- Hf4PtS8Se2 (Cm, no. 8), freestanding sheet, 2 layers: PBE+D3(BJ) cleavage energy Ecl 0.4 J/m²
- GeNb2O7 (C2/c, no. 15), temperature: 1600: PET-MAD, by classical dynamics at 300 K linear thermal expansion coefficient at 300 K from molecular dynamics with a universal interatomic potential 9.9 ppm/°C
- fluorite-type PtGa2 (Fm-3m): DFT-r2SCAN intrinsic resistivity at 300 K 11 μΩ cm [measured: resistivity = 19.05 μΩ cm (single crystal, 293 K, four-probe)]
- MoW2S6 (Cm, no. 8), freestanding sheet, 1 layer: SCAN surface ionisation energy 6.0 eV
- CaSSe4 (Cmcm, no. 63): DFT-r2SCAN E_form -0.5 eV/atom
- TiGeTe6 (C2/m): r²SCAN+rVV10 mean atomic volume 30 Å3/atom
- TaNI (Pmmn, no. 59): r²SCAN+rVV10, for the best-conducting or the mean polarisation ħω_p of the lowest plasmon (most conductive polarisation or polarisation average) 2.49 eV
- CrIrP (P-62m, no. 189): DFT-PBE magnetic moment per atom 0.0 μB/atom
- NaTlO2 (R-3m), -3% biaxial strain in the (0001) plane: PBEsol+D3(BJ) strain energy 16.62 meV per atom, average in-plane stress (tensile positive) -6.955 GPa
- Pt2In3 (P-3m1, no. 164): MACE-MPA-0 (machine-learned potential) E_form -0.5 eV/atom
- LiNiH2 (P4/mmm, no. 123): DFT-PBE average DOS within approximately ±0.4 eV of the Fermi level 0.223 states/eV per atom, Voigt–Reuss–Hill shear modulus 64.75 GPa, Young's modulus (Voigt–Reuss–Hill average) 161.8 GPa, maximum zone-centre vibrational frequency of the computational cell 1224 1/cm, excess enthalpy over a mechanical mixture of Fm-3m NiH and Fm-3m LiH 1.885 meV per atom, Poisson's ratio (Voigt–Reuss–Hill average) 0.249
- ordered Ta0.5Nb0.5N (P-3m1, no. 164): DFT-r2SCAN K0 346 GPa
- Ti2HfC3 (I4/mmm, no. 139): DFT (LDA) lowest zone-center optical phonon frequency (negative if imaginary) 183.0 1/cm
- Yb2NiGe (Amm2, no. 38): DFT-PBE D_calc 8.96 g/cm3, energy above the convex hull of competing phases 44 meV per atom, cohesive energy of the solid 3.47 eV/atom, DOS(EF) 1.25 per eV per atom
- Ag2BaHg2O4 (P4/nbm, no. 125): DFT-r2SCAN D_calc 8.24 g/cm3, energy above the convex hull of competing phases -11 meV per atom, cohesive energy of the solid 3.18 eV/atom
- MnFe2Cl7 (P-1): r²SCAN+rVV10 magnetic moment per atom 0.4 μB/atom
- RbLuMo2O8 (P-3m1): DFT-r2SCAN self-trapping energy EST for electrons 0.70 eV, electron polaron level depth (E_CBM − ε_pol) 1.82 eV, energy level below the CBM of an electron self-trapped on Mo 1.82 eV
- TaCo2Al (P4/mmm): SevenNet-0 (machine-learned potential) lowest zone-center optical phonon frequency (negative if imaginary) 90.34 1/cm
- Lu2YMg3 (P-3m1): DFT-r2SCAN calculated band gap 0.0 eV
- fcc Pd, +2.25% biaxial strain in the (001) plane: DFT-PBE calculated band gap 0.0 eV [measured: unstrained Pd (Fm-3m): band gap = 0 eV (a metal, no gap)]
- Ag(AsF6)F (Imma, no. 74): DFT-r2SCAN D_calc 3.81 g/cm3, energy above the convex hull of competing phases -14 meV per atom, cohesive energy of the solid 3.29 eV/atom
- Ba2YTaO6 (P4/mmm, no. 123): DFT (LDA) (remark: doubtful) mh* (harmonic average over directions) 0.706 m_e
- LuYO2I2 (P4mm, no. 99): a calculation of Ce³⁺'s light (PBEsol ΔSCF and a learned potential's force constants) width of each of the two Ce³⁺ emission bands at 300 K 160 meV
- L12 LaSn3 (Pm-3m, no. 221): phonons alone in r²SCAN, at 300 K electron λ_mfp (300 K, r2SCAN) 4.0 nm